DFT results

When the (010) surface plane of FePd$_5$ (Cmmm) is calculated with r2SCAN, the WF is 4.80 eV.
When Sc$_2$NiIr (P4/mmm) is calculated with r2SCAN, the bulk modulus B$_0$ is 144 GPa.
When the (001) surface plane of Ti$_4$SiN$_2$ (Cmcm) (outermost layer TiSi, subsurface Ti) is calculated with r2SCAN, the WF is 3.97 eV.
When R-3c Ti2O3(0001) on F-43m CdSe(111)A is calculated with r2SCAN+rVV10 (remark: this method failed a lab check: work of separation), the interfacial work of separation is 1.19 J/m2.
When p-type carriers in TeSeO (P2$_1$/m) is calculated with r2SCAN+SOC, the Seebeck coefficient at 900 K and a carrier concentration of 1e+18 cm⁻³ is 711 μV/K, the Seebeck coefficient at 900 K and a carrier concentration of 1e+19 cm⁻³ is 515 μV/K, the Seebeck coefficient at 900 K and a carrier concentration of 1e+20 cm⁻³ is 322 μV/K and the Seebeck coefficient at 900 K and a carrier concentration of 1e+21 cm⁻³ is 162 μV/K.
When SrIr (P6$_3$/mmc) is calculated with r2SCAN+rVV10, the ⟨V$_{Bader}$⟩(Sr) is 36.4 Å3 and the ⟨V$_{Bader}$⟩(Ir) is 29.5 Å3.
We ran r2SCAN+rVV10 with HSE06 band edges on the BaO$_2$H$_2$ (001)/SrAgP (0001) interface and found that its valence band offset of BaO$_2$H$_2$ with respect to SrAgP is -4.84 eV and its conduction band offset of BaO$_2$H$_2$ with respect to SrAgP is 0.70 eV.
When AuCrSe2 (R-3m) is calculated with r2SCAN, the nearest-neighbour Au–Se distance is 2.41 Å and the nearest-neighbour Cr–Se distance is 2.53 Å.
When 2H-tungsten diselenide (P6$_3$/mmc) (+4.5% shear deformation between [11$\bar{2}$0] and [0001]) is calculated with r2SCAN+D3(BJ), the lowest ω$_{opt}$(Γ) (< 0 if imaginary) is 18.24 cm^-1, the κ$_l$,avg (300 K) is 37.97 W/m·K, the 300 K lattice thermal conductivity (LTC) transverse to the c axis is 55.95 W/m·K and the directionally averaged lattice thermal conductivity at 300 K without isotope scattering is 40.91 W/m·K. In experiments on unstrained WSe2 (P63/mmc), the thermal conductivity is 40 W/(m K) (in the basal plane, 295 K, time-domain thermoreflectance).
When LaMn6Ge6 (Cmmm) is calculated with r2SCAN, the total magnetic moment per atom is 0.00 μB per atom.
When Ta$_2$NbCN$_2$ (Cm) is calculated with PBEsol, the V/N is 10.8 Å3/atom.
We ran HSE06 on the (111) surface plane of AgBiFe$_2$O$_6$(O$_2$) (P1) (outermost layer O, subsurface O and FeO, from the bulk band edges) and found that its surface EA is 5.62 eV.